NdPaC2 (space group R-3m), (10-14) surface, sites: 1 by RPA, on RPBE's structures => adsorption energy of N in the RPA -0.94 eV
InSi₂₃ (space group Pm-3n) by r²SCAN => mean phonon frequency (In) 62 cm-1, mean phonon frequency (Si) 318 cm-1
LiCo₈O₁₆ (space group P-1) by r2SCAN+U+rVV10 => formation energy -0.95 eV per atom
K₄Sm₃BiS₈ (space group R-3m) by r2SCAN+rVV10 => hole mass (in the ab plane) 1.3 m_e
CdPd₃Te₄ (space group I-42m) by a learned potential, on a structure that the potential relaxed and DFT didn't => volume by a learned potential, on a structure that it relaxed and DFT didn't 22.14 Å³ per atom, formation energy by a learned potential, on a structure that it relaxed and DFT didn't -0.140 eV per atom, energy above rivals by a learned potential, on a structure that it relaxed and DFT didn't 286 meV per atom
ceria (cerium(IV) oxide) (space group Fm-3m), under uniaxial strain of +1.6% in the [110] direction by GGA-PBEsol (remark: without LO-TO splitting) => highest zone-center phonon frequency 438 cm⁻¹ [experiment: unstrained CeO2 (cubic fluorite, Fm-3m): highest zone-centre phonon 462 cm⁻¹ (powder, Raman spectroscopy)]
NiAlPb (space group F-43m) by HSEsol => calculated band gap 0.00 eV
Al(110) contact to YSF(10-10) by r2SCAN+rVV10 with HSE06 band edges (remark: this method failed a lab check: a barrier's change between two metals on one substrate) => electron barrier 0.384 eV, hole barrier 3.15 eV
KNaMg₂As₂ (space group P4mm) by GGA-PBEsol => elastic constant C33 44.96 GPa, elastic constant C44 9.87 GPa, Poisson's ratio (Hill average) 0.276, longitudinal speed of sound in a polycrystal 4.277 km/s, transverse speed of sound in a polycrystal 2.378 km/s, elastic Debye temperature 270.8 K
Nb2Co2Pt (space group P4/mbm) by r²SCAN => shear modulus 108 GPa, Young's modulus 279 GPa, Poisson ratio 0.29, density 11.7 g/cm³, hydrostatic bulk modulus 224 GPa, universal anisotropy index 0.18
Ag(110) grown on FeNi₃(110), coincidence cell 2 by r2SCAN+rVV10 => work of separation 2.54 J/m², shortest distance across 2.51 Å, contact potential -0.177 eV
1L InSe in contact with TiS₂ by r2SCAN+rVV10 => unrelaxed work of separation 0.235 J/m², spacing 3.35 Å, work function of the contact 5.99 eV, change of vacuum level on adding the sheet -0.208 eV